Simulation summary

Cs2HgNp3S8 [R3m, no. 160] / r2SCAN+rVV10 / V/N: 33.0 Å³/atom
Fr2UO2S2 [C2/m] / HSE / theoretical band gap: 2.63 eV
indium zinc zirconium oxide glass (Zn/(In+Zn+Zr) = 0.22, Zr/(In+Zn+Zr) = 0.13) / r²SCAN (remark: a learned potential made the glass) / εs: 16.214
Ga2Se2Te [I4_1md, no. 109], +1.5% biaxial strain in the (001) plane / r²SCAN / V/N: 29.8 Å³/atom [lab value: unstrained Ga2Se2Te (I41md): volume 28.26 Å³/atom (diffraction)]
zinc indium selenide (ZnIn2Se4) [P-42m, no. 111], at 600 K / r2SCAN+rVV10 / lattice thermal conductivity (κl) along [100]: 2.8 W/m-K / lattice thermal conductivity along the b axis: 2.8 W/m-K / lattice thermal conductivity κl in the c direction: 2.7 W/m-K
Fe5Mn3 [Cmmm, no. 65] / r²SCAN / real permittivity ε′ at 633 nm: -1.9 / imaginary relative permittivity (2nk) at 633 nm: 26
Rb2Se3V [C2/m, no. 12] / r2SCAN+rVV10 / mean Bader charge on rubidium atoms: 0.82 e / mean Bader charge on vanadium atoms: 1.37 e / mean Bader charge on selenium atoms: -1.00 e
Cr3Si [Pm-3n], +2% biaxial strain in the (001) plane / AM05 / density of states N(E) averaged over approximately EF ± 0.2 eV: 0.706 states/eV per atom / energy relative to the unstrained structure: 14.75 meV atom⁻¹ / average in-plane stress (tensile positive): 10.58 GPa